{"formula": "ordered Cd₀.₅Zn₀.₅Se", "sg": "P3m1, no. 156", "xc": "r2SCAN+rVV10", "heat capacity Cv at 50 K [J/(mol K)]": 19.6, "heat capacity Cv at 100 K [J/(mol K)]": 35.4, "heat capacity Cv at 200 K [J/(mol K)]": 45.4, "heat capacity Cv at 298 K [J/(mol K)]": 47.8, "heat capacity Cv at 600 K [J/(mol K)]": 49.4, "heat capacity Cv at 1000 K [J/(mol K)]": 49.6}
{"formula": "Y₄N₂Se₂S", "sg": "C2/m, no. 12", "xc": "r2SCAN", "heat capacity Cv at 50 K [J/(mol K)]": 49.5, "heat capacity Cv at 100 K [J/(mol K)]": 116.1, "heat capacity Cv at 200 K [J/(mol K)]": 174.6, "heat capacity Cv at 298 K [J/(mol K)]": 197.1, "heat capacity Cv at 600 K [J/(mol K)]": 216.0, "heat capacity Cv at 1000 K [J/(mol K)]": 221.4}
{"formula": "K₃ScSi₂O₇", "sg": "P6₃/mmc, no. 194", "xc": "r2SCAN", "heat capacity Cv at 50 K [J/(mol K)]": 43, "heat capacity Cv at 100 K [J/(mol K)]": 114, "heat capacity Cv at 200 K [J/(mol K)]": 196, "heat capacity Cv at 298 K [J/(mol K)]": 239, "heat capacity Cv at 600 K [J/(mol K)]": 292, "heat capacity Cv at 1000 K [J/(mol K)]": 312}
{"formula": "TlDySe2", "sg": "R-3m", "xc": "r2SCAN+rVV10", "heat capacity Cv at 50 K [J/(mol K)]": 53.2, "heat capacity Cv at 100 K [J/(mol K)]": 81.6, "heat capacity Cv at 200 K [J/(mol K)]": 94.4, "heat capacity Cv at 298 K [J/(mol K)]": 97.2, "heat capacity Cv at 600 K [J/(mol K)]": 99.2, "heat capacity Cv at 1000 K [J/(mol K)]": 99.6}
{"formula": "half-Heusler TiPdSn", "xc": "r2SCAN", "heat capacity Cv at 50 K [J/(mol K)]": 18.9, "heat capacity Cv at 100 K [J/(mol K)]": 46.2, "heat capacity Cv at 200 K [J/(mol K)]": 65.4, "heat capacity Cv at 298 K [J/(mol K)]": 70.5, "heat capacity Cv at 600 K [J/(mol K)]": 73.8, "heat capacity Cv at 1000 K [J/(mol K)]": 74.4}
{"formula": "D022 TaAl3", "sg": "I4/mmm", "xc": "r2SCAN", "heat capacity Cv at 50 K [J/(mol K)]": 11.2, "heat capacity Cv at 100 K [J/(mol K)]": 40.0, "heat capacity Cv at 200 K [J/(mol K)]": 74.8, "heat capacity Cv at 298 K [J/(mol K)]": 87.2, "heat capacity Cv at 600 K [J/(mol K)]": 96.4, "heat capacity Cv at 1000 K [J/(mol K)]": 98.4}
{"formula": "Ca₂ScTaO₆", "sg": "P2₁/m, no. 11", "xc": "r2SCAN", "heat capacity Cv at 50 K [J/(mol K)]": 25, "heat capacity Cv at 100 K [J/(mol K)]": 80, "heat capacity Cv at 200 K [J/(mol K)]": 158, "heat capacity Cv at 298 K [J/(mol K)]": 196, "heat capacity Cv at 600 K [J/(mol K)]": 233, "heat capacity Cv at 1000 K [J/(mol K)]": 243}
{"formula": "HoAgTe₂", "sg": "P4̄2₁m, no. 113", "xc": "r2SCAN+rVV10", "heat capacity Cv at 50 K [J/(mol K)]": 57.2, "heat capacity Cv at 100 K [J/(mol K)]": 84.4, "heat capacity Cv at 200 K [J/(mol K)]": 95.6, "heat capacity Cv at 298 K [J/(mol K)]": 98.0, "heat capacity Cv at 600 K [J/(mol K)]": 99.2, "heat capacity Cv at 1000 K [J/(mol K)]": 99.6}
{"formula": "BaSrTeSe", "sg": "R3m", "xc": "r2SCAN+rVV10", "heat capacity Cv at 50 K [J/(mol K)]": 54.0, "heat capacity Cv at 100 K [J/(mol K)]": 84.0, "heat capacity Cv at 200 K [J/(mol K)]": 95.2, "heat capacity Cv at 298 K [J/(mol K)]": 97.6, "heat capacity Cv at 600 K [J/(mol K)]": 99.2, "heat capacity Cv at 1000 K [J/(mol K)]": 99.6}
{"formula": "Ba₆CeO₈", "sg": "Fm3̄m, no. 225", "xc": "r2SCAN", "heat capacity Cv at 50 K [J/(mol K)]": 110, "heat capacity Cv at 100 K [J/(mol K)]": 218, "heat capacity Cv at 200 K [J/(mol K)]": 310, "heat capacity Cv at 298 K [J/(mol K)]": 342, "heat capacity Cv at 600 K [J/(mol K)]": 366, "heat capacity Cv at 1000 K [J/(mol K)]": 370}
{"formula": "LaTaN₃", "sg": "Cm, no. 8", "xc": "r2SCAN", "heat capacity Cv at 50 K [J/(mol K)]": 19.0, "heat capacity Cv at 100 K [J/(mol K)]": 42.5, "heat capacity Cv at 200 K [J/(mol K)]": 75.5, "heat capacity Cv at 298 K [J/(mol K)]": 94.0, "heat capacity Cv at 600 K [J/(mol K)]": 115.0, "heat capacity Cv at 1000 K [J/(mol K)]": 121.0}
{"formula": "Ba₂AlRuO₆", "sg": "R3̄m, no. 166", "xc": "r2SCAN", "heat capacity Cv at 50 K [J/(mol K)]": 34, "heat capacity Cv at 100 K [J/(mol K)]": 84, "heat capacity Cv at 200 K [J/(mol K)]": 158, "heat capacity Cv at 298 K [J/(mol K)]": 196, "heat capacity Cv at 600 K [J/(mol K)]": 233, "heat capacity Cv at 1000 K [J/(mol K)]": 243}
{"formula": "Zn₂Fe₃CrO₈", "sg": "R3̄m, no. 166", "xc": "r2SCAN+U", "heat capacity Cv at 50 K [J/(mol K)]": 27, "heat capacity Cv at 100 K [J/(mol K)]": 92, "heat capacity Cv at 200 K [J/(mol K)]": 206, "heat capacity Cv at 298 K [J/(mol K)]": 266, "heat capacity Cv at 600 K [J/(mol K)]": 325, "heat capacity Cv at 1000 K [J/(mol K)]": 340}
{"formula": "La3NbO7", "sg": "Pnma", "xc": "r2SCAN", "heat capacity Cv at 50 K [J/(mol K)]": 46, "heat capacity Cv at 100 K [J/(mol K)]": 109, "heat capacity Cv at 200 K [J/(mol K)]": 189, "heat capacity Cv at 298 K [J/(mol K)]": 226, "heat capacity Cv at 600 K [J/(mol K)]": 260, "heat capacity Cv at 1000 K [J/(mol K)]": 268}
{"formula": "beta-cadmium diphosphide (CdP2)", "xc": "r2SCAN", "heat capacity Cv at 50 K [J/(mol K)]": 19.8, "heat capacity Cv at 100 K [J/(mol K)]": 36.9, "heat capacity Cv at 200 K [J/(mol K)]": 57.3, "heat capacity Cv at 298 K [J/(mol K)]": 65.7, "heat capacity Cv at 600 K [J/(mol K)]": 72.3, "heat capacity Cv at 1000 K [J/(mol K)]": 73.8, "experiment": "heat capacity 68.19 J/(mol K) (300 K)"}
{"formula": "MnAlCr₂Se₆", "sg": "R3, no. 146", "xc": "r2SCAN", "heat capacity Cv at 50 K [J/(mol K)]": 67, "heat capacity Cv at 100 K [J/(mol K)]": 155, "heat capacity Cv at 200 K [J/(mol K)]": 218, "heat capacity Cv at 298 K [J/(mol K)]": 234, "heat capacity Cv at 600 K [J/(mol K)]": 246, "heat capacity Cv at 1000 K [J/(mol K)]": 248}
{"formula": "HfMoSi", "sg": "Pnma", "xc": "r2SCAN", "heat capacity Cv at 50 K [J/(mol K)]": 14.1, "heat capacity Cv at 100 K [J/(mol K)]": 36.6, "heat capacity Cv at 200 K [J/(mol K)]": 58.8, "heat capacity Cv at 298 K [J/(mol K)]": 66.6, "heat capacity Cv at 600 K [J/(mol K)]": 72.6, "heat capacity Cv at 1000 K [J/(mol K)]": 74.1}
{"formula": "CoSb₂S₂O₄F₁₂", "sg": "P1̄, no. 2", "xc": "r2SCAN+U+rVV10", "heat capacity Cv at 50 K [J/(mol K)]": 122, "heat capacity Cv at 100 K [J/(mol K)]": 231, "heat capacity Cv at 200 K [J/(mol K)]": 351, "heat capacity Cv at 298 K [J/(mol K)]": 412, "heat capacity Cv at 600 K [J/(mol K)]": 483, "heat capacity Cv at 1000 K [J/(mol K)]": 506}
{"formula": "Bi₃SbTe₆", "sg": "R3̄m, no. 166", "xc": "r2SCAN+rVV10", "heat capacity Cv at 50 K [J/(mol K)]": 158, "heat capacity Cv at 100 K [J/(mol K)]": 219, "heat capacity Cv at 200 K [J/(mol K)]": 241, "heat capacity Cv at 298 K [J/(mol K)]": 246, "heat capacity Cv at 600 K [J/(mol K)]": 248, "heat capacity Cv at 1000 K [J/(mol K)]": 249}
{"formula": "aluminium oxide (Al₂O₃)", "sg": "C2/m, no. 12", "xc": "r2SCAN", "heat capacity Cv at 50 K [J/(mol K)]": 2.0, "heat capacity Cv at 100 K [J/(mol K)]": 15.0, "heat capacity Cv at 200 K [J/(mol K)]": 52.5, "heat capacity Cv at 298 K [J/(mol K)]": 78.5, "heat capacity Cv at 600 K [J/(mol K)]": 109.5, "heat capacity Cv at 1000 K [J/(mol K)]": 119.0, "experiment": "Al2O3 (alumina): heat capacity 78 J/(mol K) (ceramic, 300 K)"}
{"formula": "Co4Nb2O9", "sg": "P-3c1", "xc": "r2SCAN+U", "heat capacity Cv at 50 K [J/(mol K)]": 39, "heat capacity Cv at 100 K [J/(mol K)]": 123, "heat capacity Cv at 200 K [J/(mol K)]": 237, "heat capacity Cv at 298 K [J/(mol K)]": 294, "heat capacity Cv at 600 K [J/(mol K)]": 350, "heat capacity Cv at 1000 K [J/(mol K)]": 364}
{"formula": "LiLaTiO4", "sg": "P4/nmm", "xc": "r2SCAN", "heat capacity Cv at 50 K [J/(mol K)]": 17.5, "heat capacity Cv at 100 K [J/(mol K)]": 52.5, "heat capacity Cv at 200 K [J/(mol K)]": 107.8, "heat capacity Cv at 298 K [J/(mol K)]": 135.1, "heat capacity Cv at 600 K [J/(mol K)]": 162.4, "heat capacity Cv at 1000 K [J/(mol K)]": 170.1}
{"formula": "CaY₂S₄", "sg": "Pnma, no. 62", "xc": "r2SCAN", "heat capacity Cv at 50 K [J/(mol K)]": 35.7, "heat capacity Cv at 100 K [J/(mol K)]": 95.9, "heat capacity Cv at 200 K [J/(mol K)]": 147.0, "heat capacity Cv at 298 K [J/(mol K)]": 161.0, "heat capacity Cv at 600 K [J/(mol K)]": 170.8, "heat capacity Cv at 1000 K [J/(mol K)]": 173.6}
{"formula": "Cu3Au-type Pt₃Zn", "xc": "r2SCAN", "heat capacity Cv at 50 K [J/(mol K)]": 42.8, "heat capacity Cv at 100 K [J/(mol K)]": 76.4, "heat capacity Cv at 200 K [J/(mol K)]": 92.8, "heat capacity Cv at 298 K [J/(mol K)]": 96.4, "heat capacity Cv at 600 K [J/(mol K)]": 98.8, "heat capacity Cv at 1000 K [J/(mol K)]": 99.6}